Computed values

| Compound | Symmetry | Case | Theory | Remark | Result | lab value |
|---|---|---|---|---|---|---|
| LuY₃O₆ | C2, monoclinic | Cl substituting for O, site 4c at 0.14 0.38 0.26, in the growth that favours it most | r²SCAN with HSE06 band edges | further charges may be stable | formation energy at the VBM for charge state +1 -2.68 eV; formation energy at the VBM for charge state -1 7.91 eV | - |
| ZnGa₂Se₄ | P-42m, tetragonal | electrons | HSE06+SOC | - | absolute Seebeck coefficient S(T = 600 K) at doping level N = 1e+18 cm⁻³ -362 μV/K; absolute Seebeck coefficient S(T = 600 K) at doping level N = 1e+19 cm⁻³ -182 μV/K; absolute Seebeck coefficient S(T = 600 K) at doping level N = 1e+20 cm⁻³ -94 μV/K | - |
| YMg14Sn | Amm2 | - | DFT-r2SCAN | - | g(E_F) 0.42 per eV per atom | - |
| Y₂OI₃ | C2/m, monoclinic | - | r²SCAN+rVV10 | - | calculated minimum vertical band gap in the presence of SOC 1.04 eV | - |
| BaAgZnBi₂ | I-4m2, tetragonal | - | r²SCAN+rVV10 | - | shortest Ag–Bi bond length 2.86 Å; shortest Zn–Bi bond length 2.86 Å; shortest Ba–Bi bond length 3.68 Å | - |
| SrIrSn₅ | P4/mmm, tetragonal | - | DFT-r2SCAN | - | DOS(E_F) (with SOC) 0.31 per eV per atom | - |
| NbWO₄ | I4₁md, tetragonal | - | r²SCAN+U | - | formation enthalpy -2.44 eV per atom | - |
| non-crystalline (ZnO)₀.₆₆₇(In₂O₃)₀.₁₃(SiO₂)₀.₂₀₃ | - | - | r²SCAN with HSE06's shift | a learned potential made the glass | real part of the refractive index at 633 nm 1.923 | - |
| Cu₂Au₈Sn | Cmmm, orthorhombic | - | DFT-r2SCAN | - | plasma frequency 5.81 eV; root mean square (RMS) electron velocity on the Fermi surface 9.03 ×10⁵ m/s; interconnect figure of merit ρλ 13.8 ×10⁻¹⁶ Ω m²; minimum unscreened plasma frequency 5.33 eV; maximum plasma energy ħω_p 6.06 eV; ρλ along the most favorable axis 13.0 ×10⁻¹⁶ Ω m² | - |
| Ba₃TiMoO₈ | R3m, rhombohedral | - | DFT-r2SCAN | - | formation enthalpy -3.03 eV per atom | - |
| MgFe₃Rh₄ | Pmmm, orthorhombic | - | DFT-r2SCAN | - | g(E_F) 0.29 per eV per atom | - |
| MoCd₇Sn₈Sb₈As₈ | P1, triclinic | - | r²SCAN+rVV10 | - | net magnetization 0.00 μB/atom | - |
| Bi₂Te₃ | R-3c, rhombohedral | - | r²SCAN+rVV10 | - | electric field gradient (EFG) V_zz at bismuth nuclei -0.103 ×10²¹ V/m²; EFG asymmetry parameter η at the Bi site 0.00; modulus of the bismuth nuclear quadrupole coupling e²Qq/h 1.05 MHz; frequency of the uppermost Bi NQR line 0.175 MHz; electric field gradient (EFG) V_zz at tellurium nuclei -25.4 ×10²¹ V/m²; EFG asymmetry parameter η at the Te site 0.18 | - |
| Ca₄Bi₀.₄₆₇P₁.₅₃₃O | I4/mmm, tetragonal | random alloy | DFT-HSE06 | - | calculated band-gap energy (incl. SOC) 1.52 eV; calculated smallest direct band-gap energy E_g,dir 2.06 eV; calculated E_g bowing factor 0.58 eV; SOC-corrected bandgap bowing parameter 1.41 eV | - |
| β-AlGaO3/β-Al1.5Ga0.5O3 on β-Al0.75Ga1.25O3(−201) | - | - | a dielectric-dependent hybrid+SOC | this method failed a lab check: barrier for holes | valence band offset E_v(first layer) − E_v(second layer) 0.199 eV | - |
| Pd6Au5In | Cmmm | - | DFT-r2SCAN | - | formation enthalpy -0.24 eV per atom | - |
| Nb4BiSe | P4mm | - | DFT-r2SCAN | - | bulk modulus K 55 GPa | - |
| HgCr₂Se₄ | Fd-3m, cubic | - | revTPSS | - | spin magnetic moment of Cr 2.83 μB | ordered moment 3 μB (for Cr, 2 K, saturation magnetization per Cr ion) |
| Sb₂S₃ (100)/BaF₂ (111) interface | - | - | r²SCAN+rVV10 | - | W_sep 0.244 J m⁻²; d_min (film–substrate) 2.59 Å; interface dipole Δ 0.231 eV | - |
| non-crystalline Si₀.₉Zr₀.₁O₀.₁₉₆N₁.₂₀₃ | - | - | r²SCAN with HSE06's shift | a learned potential made the glass | calculated Tauc-plot optical bandgap 3.728 eV; real part of the refractive index at 633 nm 2.078 | - |
| La2Ni4GaSi | P-3m1 | - | DFT-r2SCAN | - | interband contribution to ε_2 at 0.5 eV 59; interband contribution to ε_2 at 0.75 eV 31; interband contribution to ε_2 at 1 eV 21; interband contribution to ε_2 at 1.25 eV 16; interband contribution to ε_2 at 1.5 eV 19; interband contribution to ε_2 at 2 eV 14 | - |
| Sr₂CuCoN₂ | Pmmm, orthorhombic | temperature: 300 | DFT-HSE06 | - | four-phonon scattering fraction for heat-carrying phonons at 300 K (BTE, HSE06) 9.6 %; cutoff MFP giving half of the total lattice thermal conductivity at 300 K by the BTE with the HSE06 hybrid functional 38.3 nm | - |
| hexagonal InGaO₃ | P6₃/mmc, hexagonal | - | DFT-r2SCAN | - | 4p orbital population per Ga atom (occupied states) 0.7; band center ε_4p − E_VBM of occupied Ga states -3.50 eV; 2p orbital population per O atom (occupied states) 4.9; band center ε_2p − E_VBM of occupied O states -2.18 eV | - |
| ZrRh₃Ge₂ | P6₃/mmc, hexagonal | - | DFT-r2SCAN | - | average volume per atom 15.3 A^3/atom | - |
| CsCu2SnCl8 | P-1 | - | DFT-HSE06 | - | max abs(m) in Cu atomic spheres 0.34 μB; max abs(m) in Cl atomic spheres 0.11 μB | - |
| AgFeOSe | P4/nmm, tetragonal | - | DFT-r2SCAN | - | T_N 396 K; magnetic ordering temperature in the mean-field approximation 919 K; Curie-Weiss temperature θ_CW -813 K; spin-wave bandwidth 110 meV; maximum magnon velocity v_max 42 km s⁻¹ | - |
| Fm-3m DyH2(111) on Fm-3m SrO(100) | - | - | r²SCAN+rVV10 | this method failed a lab check: work of separation | W_sep 0.50 J m⁻² | - |
| Mg₂RuIr₅B₂ | P4/mbm, tetragonal | - | DFT-r2SCAN | - | modulus of the ruthenium nuclear quadrupole coupling e²Qq/h 36.5 MHz; frequency of the uppermost Ru NQR line 10.9 MHz; electric field gradient (EFG) V_zz at boron nuclei 0.34 ×10²¹ V/m²; modulus of the boron nuclear quadrupole coupling e²Qq/h 0.339 MHz; frequency of the uppermost B NQR line 0.170 MHz | - |
| skutterudite LaRu₄P₁₂ | - | - | DFT-r2SCAN | - | unit cell dimension a 8.085 Å | a = 8.06 Å (filled skutterudite, high-pressure synthesis) |
| Cu₂ZrF₈ | I222, orthorhombic | - | DFT-r2SCAN | - | calculated smallest direct band-gap energy E_g,dir 2.12 eV | - |
| NaAlAsH | P63mc | at 3 GPa | DFT-r2SCAN | - | volume change -7.006 % | - |
| CaSnSe₃ | R-3, rhombohedral | at 600 K | r²SCAN+rVV10 | - | median phonon mean free path for heat conduction 14 nm; median v_g of heat-carrying phonons 1.9 km s⁻¹; median relaxation time of heat-carrying phonons 6.3 ps | - |